First-principles data

crystal & space group & method & remark & result & lab value \\
\hline
Co1 Mn1 P2 & Pmc21, orthorhombic & r2SCAN, harmonic & - & r2SCAN ratio of the top to the bottom of the first phonon gap (1 if gapless) 1; r2SCAN ZPE 51.6 meV/atom; lattice vibrational entropy (r2SCAN, T = 298 K) 84.4 J/(mol K) & - \\
TiMo2AlC2 & P63/mmc & r2SCAN & - & S_vib(50 K) 3.0 J/(mol K); S_vib(100 K) 21.6 J/(mol K); S_vib(200 K) 68.4 J/(mol K); S_vib(298 K) 108.6 J/(mol K); S_vib(600 K) 198.0 J/(mol K); S_vib(1000 K) 270.6 J/(mol K) & - \\
B2 Nb2 Ru5 Si1 & P4/mbm, tetragonal & r2SCAN & - & E_above_hull 0.0 meV/atom; crystal binding energy relative to isolated atoms 6.79 eV/atom; N(EF) 0.33 per eV per atom; unrenormalised electronic heat capacity coefficient 7.7 mJ/(mol K²); theoretical density 9.85 g/cc & - \\
silicon calcium oxynitride glass (Si0.69Ca0.31O0.759N0.621) & - & r2SCAN+rVV10 & a learned potential made the glass & vibrational contribution to the entropy at 300 K 1.74 k_B per atom; ZPVE 95.3 meV/atom & - \\
As1 Ba2 Mg1 Sb1 & Cmc21, orthorhombic & r2SCAN+rVV10 & - & molar heat capacity at constant volume at 50 K 60.0 J/(mol K); molar heat capacity at constant volume at 100 K 97.0 J/(mol K); molar heat capacity at constant volume at 200 K 116.0 J/(mol K); molar heat capacity at constant volume at 298 K 120.5 J/(mol K); molar heat capacity at constant volume at 600 K 123.5 J/(mol K); molar heat capacity at constant volume at 1000 K 124.5 J/(mol K) & - \\
amorphous Fe66Zr18B16 & - & r2SCAN & a learned potential made the glass & vibrational contribution to the entropy at 300 K 3.34 k_B per atom; ZPVE 43.2 meV/atom & - \\
YIr2Si2 & I4/mmm & PBEsol+SOC & - & EPC constant λ 0.32; Σλ_ν/λ for the three lowest phonon branches (ν = 1–3) 27 %; superconducting Tc 0.00 K; anisotropic superconducting transition temperature 0.00 K; phonon-enhanced Sommerfeld coefficient 6.6 mJ/(K² mol of formula units); spin-summed density of states at the Fermi energy 0.42 per eV per atom & YIr2Si2 (P4/nmm): superconducting temperature 2.52 K (by heat capacity, on a polycrystal), Sommerfeld coefficient 8 mJ/(mol K²) (from the heat capacity, on a polycrystal) \\
NiRh3Zn4 & P4/mmm & PBEsol+DMFT at 600 K with a fixed double counting & - & share of the density of states projected onto magnetic ions at the poorer gap edge in dynamical mean-field theory (0 if there is no gap or a wide band sets it) 0.00 %; electronic heat capacity coefficient by DMFT 9.92 mJ/(mol K²) & - \\
Au1 Sn2 Sr1 & Cmcm, orthorhombic & r2SCAN & - & E_above_hull 10 meV/atom; crystal binding energy relative to isolated atoms 3.54 eV/atom; N(EF) 0.32 per eV per atom; unrenormalised electronic heat capacity coefficient 3.00 mJ/(mol K²); theoretical density 7.84 g/cc; ΔEf with SOC -0.611 eV/atom & - \\
Ag1 Cs2 I3 & Pnma, orthorhombic & r2SCAN+rVV10 & - & S_vib(50 K) 100.8 J/(mol K); S_vib(100 K) 190.2 J/(mol K); S_vib(200 K) 289.2 J/(mol K); S_vib(298 K) 348.6 J/(mol K); S_vib(600 K) 452.4 J/(mol K); S_vib(1000 K) 529.2 J/(mol K) & - \\
Ag1 Al1 La1 Y1 & P4mm, tetragonal & r2SCAN & - & E_above_hull 26 meV/atom; crystal binding energy relative to isolated atoms 4.00 eV/atom; N(EF) 0.73 per eV per atom; unrenormalised electronic heat capacity coefficient 6.92 mJ/(mol K²); theoretical density 5.88 g/cc & - \\
stishovite (SiO2) & P42/mnm, tetragonal & PET-OMAD-S (machine-learned potential) & - & lowest ω_opt(Γ) (< 0 if imaginary) 187.3 cm⁻¹; average linear CTE at 300 K 4.436 ×10⁻⁶ K⁻¹; linear thermal expansion coefficient perpendicular to the c axis at 300 K 6.110 ×10⁻⁶ K⁻¹; αc at 300 K 1.088 ×10⁻⁶ K⁻¹; Grüneisen parameter at 300 K 1.222; isobaric heat capacity at 300 K 42.84 J/(mol K) & linear thermal expansion coefficient 8 10⁻⁶/K (stishovite, along a, 291 to 773 K), linear thermal expansion coefficient 4.1 10⁻⁶/K (stishovite, along c, 298 to 673 K), Grüneisen parameter 1.35 (stishovite, 298 K), heat capacity 42.2 J/(mol K) (stishovite, 298 K, assessed from experimental data) \\